| compound | space group | case | measured | method | remark | result |
|---|---|---|---|---|---|---|
| tetragonal Ti4NbSiSb2 | I4/mcm, No. 140 | - | - | r2SCAN meta-GGA | - | number of electrons in occupied 5s states per Sb atom 1.5; Sb 5s-band center vs. EF (occupied states) -10.57 eV; number of electrons in occupied 5p states per Sb atom 3.6; Sb 5p-band center vs. EF (occupied states) -4.01 eV |
| hexagonal Sc3Ru3Ge2As | P-62m, No. 189 | - | - | r2SCAN meta-GGA | - | Ru–As nearest-neighbor distance 2.46 Å; Ru–Ge nearest-neighbor distance 2.64 Å; Sc–Ge nearest-neighbor distance 2.75 Å |
| monoclinic Cs2Gd6N2Te7 | C2/m, No. 12 | - | - | r2SCAN+rVV10 | - | Néel temperature 5.4 K; mean-field transition temperature TMF 9.2 K; paramagnetic Curie temperature θp -7.4 K; spin-wave bandwidth 0.95 meV; max. magnon speed 0.22 km s⁻¹; slowest magnon speed 0.18 km s⁻¹ |
| monoclinic Tl2(SeH)Cl | P2_1/m, No. 11 | - | - | r2SCAN+rVV10 | - | H–Se nearest-neighbor distance 1.47 Å; Tl–Cl nearest-neighbor distance 2.93 Å; Tl–Se nearest-neighbor distance 3.21 Å |
| Ag (111)/Hf-terminated SrHfO3 (010) | - | - | - | r2SCAN+rVV10 | this method failed a lab check: a work of adhesion's change between two substrates | W_sep 0.920 J m⁻²; Wad (capped at 2γ_metal) 0.924 J m⁻²; contact angle 105 deg |
| hexagonal YMn6Sn4Ge2 | P6/mmm, No. 191 | - | saturation moment per atom = 0.9846 μB (hexagonal, Ge on 2c, single crystal, 1.8 K, DC magnetization) | r2SCAN meta-GGA | - | total magnetic moment per atom 0.00 μ_B/atom |
| tetragonal Mg4MnTe5 | I-4, No. 82 | - | - | r2SCAN+rVV10 | - | max. atomic-sphere spin moment ms 4.41 μB |
| monolayer MoTe2 on Rh(111) | - | - | - | r2SCAN+rVV10 | - | unrelaxed W_sep 1.69 J m⁻²; interlayer distance 2.40 Å; contact work function 5.24 eV; vacuum level shift on adding the 2D layer -0.830 eV |
| monoclinic Sr2CaAl2P4 | C2/m, No. 12 | T = 600 K | - | r2SCAN meta-GGA | - | lattice thermal conductivity (κl) along [100] 1.6 W m⁻¹ K⁻¹; κL along b 2.9 W m⁻¹ K⁻¹; lattice thermal conductivity along the c axis 1.3 W m⁻¹ K⁻¹ |
| Ca2Ni4Ge3Sb | P-4m2 | - | - | r2SCAN meta-GGA | - | 11 component of the elastic stiffness tensor in Voigt notation 162 GPa; 12 component of the elastic stiffness tensor in Voigt notation 53.9 GPa; 13 component of the elastic stiffness tensor in Voigt notation 84.7 GPa; 33 component of the elastic stiffness tensor in Voigt notation 151 GPa; 44 component of the elastic stiffness tensor in Voigt notation 41.5 GPa; 66 component of the elastic stiffness tensor in Voigt notation 33.4 GPa |
| hexagonal Ti2InC | P6_3/mmc, No. 194 | - | band gap = 0 eV (a metal, no gap) | r2SCAN+DMFT at 600 K with a fixed double counting, paramagnetic | - | paramagnetic DMFT band gap 0.0 eV; correlation-induced mass enhancement calculated with DMFT 1.13; electronic specific heat coefficient γ per formula unit from dynamical mean-field theory 3.0 mJ/(mol K²); instantaneous local moment from dynamical mean-field theory 1.539 μB; local magnetic moment at long times in dynamical mean-field theory 0.06 μB |
| tetragonal Ga2SiS | I-42d, No. 122 | - | - | HSE06 hybrid DFT | - | calculated bandgap energy 2.09 eV |
| spinel manganese ferrite | Fd-3m, No. 227 | - | - | r2SCAN+U | - | principal EFG component Vzz at the Mn site 0.00 ×10²¹ V/m²; principal EFG component Vzz at the Fe site -2.42 ×10²¹ V/m²; η of the EFG at Fe 0.00; principal EFG component Vzz at the O site 0.83 ×10²¹ V/m²; η of the EFG at O 0.00; absolute value of the nuclear quadrupole coupling constant of oxygen 0.512 MHz |
| rhombohedral ZnTiF6·6H2O | R-3, No. 148 | - | - | r2SCAN+rVV10 | - | mean vibrational wavenumber of the Zn sublattice 161 cm^-1; mean vibrational wavenumber of the Ti sublattice 358 cm^-1; mean vibrational wavenumber of the O sublattice 399 cm^-1; mean vibrational wavenumber of the H sublattice 1681 cm^-1; mean vibrational wavenumber of the F sublattice 275 cm^-1 |
| CaMgGeO4 olivine | - | - | - | r2SCAN meta-GGA | - | B/G 1.92; longitudinal speed of sound 6.90 km s⁻¹; transverse wave speed cT 3.82 km s⁻¹; average sound velocity 4.26 km s⁻¹; Debye temperature (ΘD) 542 K; minimum lattice thermal conductivity 1.5 W m⁻¹ K⁻¹ |
| orthorhombic NiSnGe | Pnma, No. 62 | - | - | r2SCAN meta-GGA | - | color coordinate L* 84; a* (CIELAB colour) -2; colour coordinate b* 6; CIE 1976 a,b chroma 7 |
| α-zirconium oxide phosphate | - | - | - | r2SCAN meta-GGA | - | highest polar LO phonon frequency 1255 cm^-1 |
| CaZnF4 | I41/a | Al on Zn's site | - | r2SCAN with HSE06 band edges | - | (1+/0) charge transition level above the VBM 6.59 eV; (1+/0) charge transition level below the CBM 1.16 eV |
| film of cubic SrTiO3 (100) on trigonal Pr2O2S (01-11) | - | - | - | r2SCAN+rVV10 with HSE06 band edges | 4f levels left out | ΔEv (SrTiO3 relative to Pr2O2S) -0.73 eV; ΔEc (SrTiO3 relative to Pr2O2S) -1.27 eV |
| perovskite calcium hafnate | - | - | - | r2SCAN meta-GGA | - | volumetric mass density 6.98 g cm⁻³; E_hull (compound itself excluded from the hull) -38 meV per atom; cohesive energy of the solid 7.05 eV per atom |
| tetragonal TiRh5Zn2(100) surface | I4/mmm, No. 139 | t_film = 3.9 Å | - | HSE12 | - | calculated bandgap energy 0.00 eV |
| orthorhombic KInSe | Cmcm, No. 63 | - | - | HSE06 hybrid DFT | - | calculated lowest direct bandgap 0.64 eV; calculated E_gap with SO coupling 0.58 eV |
| orthorhombic Y3Co2Ge3 | Cmcm, No. 63 | neutral Y vacancy, 4c site (0, 0.14, 0.25), under Y-rich conditions | - | r2SCAN meta-GGA | - | unrelaxed E_form 3.38 eV; ΔM_tot 0.7 μB |
| tetragonal InGa2N3 | I-4m2, No. 119 | uniaxial strain ∥ [001]: +3%, transverse dimensions constant | - | SCAN+rVV10 | - | strain energy 7.910 meV per atom; uniaxial stress (tension positive) 7.082 GPa |
| tetragonal YPdSn2 | P4/nmm, No. 129 | - | - | r2SCAN meta-GGA | - | number of electrons in occupied 4d states per Y atom 2.1; Y 4d-band center vs. EF (occupied states) -2.24 eV; number of electrons in occupied 4d states per Pd atom 9.3; Pd 4d-band center vs. EF (occupied states) -3.27 eV; number of electrons in occupied 5s states per Sn atom 1.4; Sn 5s-band center vs. EF (occupied states) -7.20 eV |
| Y4InGaN6 | P2/m | - | - | TPSSh | - | calculated bandgap energy 1.78 eV |
| Sc2Co2AgZn5 | P4/mbm | - | - | r2SCAN meta-GGA | - | Sc 3d partial density of states at the Fermi level per eV per Sc atom 0.81; Co 3d partial density of states at the Fermi level per eV per Co atom 0.67; Ag 4d partial density of states at the Fermi level per eV per Ag atom 0.056; Zn 3d partial density of states at the Fermi level per eV per Zn atom 0.012 |
| tetragonal PdAgAl2 | P4/mmm, No. 123 | - | - | r2SCAN meta-GGA | - | real relative permittivity (n² − k²) at 633 nm -0.57; imaginary part of the relative permittivity at 633 nm 20 |
| Heusler Co2FeGe | Fm-3m | - | saturation moment per atom = 1.385 μB (full-Heusler) | r2SCANh | - | total magnetic moment per atom 1.50 μ_B/atom |
| cubic Ca3PI3 | I4_132, No. 214 | - | - | r2SCAN+rVV10 | - | incompressibility 28 GPa |
| trigonal SrTiV2O8 | P-3m1, No. 164 | - | - | r2SCAN meta-GGA | - | mh* (ab plane) 1.4 m0 |
| trigonal VSiC2 | P3m1, No. 156 | -0.5% uniaxial deformation along [11-20] | - | r2SCAN meta-GGA | - | average volume per atom 10.9 Å³/atom |